Calculated properties

With DFT (PBE), we obtain for C15 ZrIr2 a total magnetic moment per atom of 0.00 μB/atom.

Calculations on Mg2Co3Ni (Cmcm, #63) with r2SCAN meta-GGA yield a largest atomic magnetic moment of 1.84 Bohr magnetons, a magnetisation μ_0M of 0.76 T, a magnitude of the spin polarization at the Fermi level of 56 % and a FM stabilisation energy against the most favourable competing order of 17 meV per magnetic atom.

Calculations on PbF2 (Pnma) with r2SCAN meta-GGA yield a crystallographic density D_x of 6.64 g/cm^3 and a cohesive energy (E_coh) of 4.00 eV atom⁻¹. Measurements on PbF2 (phase not stated) find a density of 8.24 g/cm³ (298 K) and a cohesive energy of 244.2 kcal/mol.

With r2SCAN+rVV10, we obtain for Rb2CuBeBr6 (P2_1/m, #11) a largest atomic magnetic moment of 0.49 Bohr magnetons, a magnetisation μ_0M of 0.00 T and a FM stabilisation energy against the most favourable competing order of -22 meV per magnetic atom.

With RPBE, we obtain for the CoZnAsBr (11-20) surface (R3m, #160) (3.5 Å film) a density of states N(E) averaged over approximately E_F ± 0.2 eV of 0.597 states/eV per atom.

With a symmetry test for piezoelectricity, we obtain for Ca3PN (R-3c, #167) an absolute c-axis piezoelectric strain coefficient d_33 of 0.0 pC/N, a largest squared coupling factor of the longitudinal thickness mode of 0.0 %, a d_33,max of 0.0 pC/N, a largest e_33 over all crystal orientations of 0.00 C/m², a maximum e31,f of 0.00 C/m² and a maximum piezoelectric voltage constant g_33 of 0 mV m/N.

With r2SCAN meta-GGA, we obtain for LaPdSn (Imm2, #44) a crystallographic density D_x of 8.11 g/cm^3, a cohesive energy (E_coh) of 4.74 eV atom⁻¹ and a total DOS at the Fermi energy of 0.47 per eV per atom.

Calculations on cubic BaSnO3 (Pm-3m) (at 10 GPa) with DFT (PBE) yield a VRH shear modulus G of 106.4 GPa, a Young's modulus E in the Hill approximation of 268.0 GPa, an elastic tensor component C11 of 340.0 GPa, an elastic tensor component C12 of 108.1 GPa and an elastic tensor component C44 of 100.5 GPa. In the lab, BaSnO3 (cubic, Pm-3m) at ambient pressure shows a shear modulus of 99.9 GPa (ceramic, 298 K, about 95% dense) and a Young's modulus of 244 GPa (ceramic, 298 K, about 95% dense).

With DFT (PBEsol), we obtain for AuIn2 (Fm-3m) (+0.8% biaxial strain in the (001) plane) a volume of 23.5 Å^3/atom. When unstrained AuIn2 (Fm-3m) is measured, the volume is 22.91 Å³/atom (diffraction).

With DFT-LDA, we obtain for rock-salt PbSe (Fm-3m) (+4.5% uniaxial strain along [001], other dimensions held) a strain energy per atom of 21.41 meV/atom and a uniaxial stress (tension positive) of 5.134 GPa.

Calculations on BeZnS2 (P3m1, #156) with DFT (PBEsol) yield a calculated E_g of 2.94 eV.

With PET-OMAD-S (machine-learned potential), we obtain for rock-salt YN (Fm-3m) a VRH shear modulus G of 121.2 GPa, a Young's modulus E in the Hill approximation of 289.1 GPa, an elastic tensor component C11 of 329.0 GPa, an elastic tensor component C12 of 70.61 GPa, an elastic tensor component C44 of 116.2 GPa and a highest zone-center phonon frequency of the computed cell of 461.0 cm^-1.

With DFT (PBE), we obtain for Ga2InN3 (P3m1, #156) a calculated E_g of 0.51 eV.

With DFT-LDA, we obtain for C (carbon) (R-3m, #166) (-3% biaxial strain in the (0001) plane) a strain energy per atom of 67.57 meV/atom and a mean biaxial stress (tension positive) of -43.99 GPa.

Calculations on LuFe4Si2 (P4_2/mnm, #136) with r2SCAN meta-GGA yield a crystallographic density D_x of 7.73 g/cm^3, an energy above the lowest-energy combination of other phases of 43 meV/atom, a cohesive energy (E_coh) of 4.98 eV atom⁻¹ and a total DOS at the Fermi energy of 0.48 per eV per atom.

Calculations on LiCu2As2 (I4/mmm, #139) (element: Li) with PBEsol, harmonic yield a lowest Γ-point optical phonon frequency (PBEsol, negative if imaginary) of -17 cm^-1, a highest Γ-point phonon frequency without LO-TO splitting (PBEsol) of 276 cm^-1, a lowest phonon frequency at cell-doubling q-points (PBEsol, negative if imaginary) of -16 cm^-1, a GGA-PBEsol frequency of the leading phonon instability (negative, 0 if absent) of -17 cm^-1 and a PBEsol highest phonon frequency ω_max of 279 cm^-1.

Calculations on SnMoO4 (I4_1/a, #88) with r2SCAN+rVV10 yield a ΔH_f of -1.88 eV atom⁻¹.

Calculations on BaGa (Cmcm, #63) with r2SCAN meta-GGA (remark: the magnetic order is undecided) yield a total magnetic moment per atom of 0.27 μB/atom.

Calculations on a neutral missing Rh atom in Ir3Rh (I4/mmm, #139) (32-atom cell) with DFT (PBEsol) yield a density of states N(E) averaged over approximately E_F ± 0.4 eV of 1.028 states/eV per atom.

Calculations on InAl2P3 (I-4m2, #119) with HSE06@PBE yield a calculated direct band gap of 2.566 eV.

With r2SCAN meta-GGA, we obtain for the wurtzite Si0.5Ge0.5 (11-20) surface (P6_3mc, #186) (11.9 Å film, hydrogen-capped) (remark: doubtful: it includes the strain energy of another functional's geometry) a surface formation energy with respect to the bulk and H2 molecules of 0.243 J m-2.

With r2SCAN meta-GGA, we obtain for Cs3AgFeO4 (C2/c, #15) a volume of 21.8 Å^3/atom.

Calculations on TiO2 (titanium dioxide) (Pnma, #62) (+2.25% shear strain between [100] and [010]) with DFT (PBEsol) yield a directional harmonic mean hole mass ⟨1/m_h*⟩⁻¹ of 2.981 m_0, a strain energy per atom of 0.608 meV/atom and a shear component of the stress tensor of 0.519 GPa. Experiment gives unstrained TiO2 (anatase, I41/amd) a hole mass of 0.8 m_e.

With r2SCAN+rVV10, we obtain for CsTlPo2 (I4/mcm, #140) a ΔH_f of -0.56 eV atom⁻¹.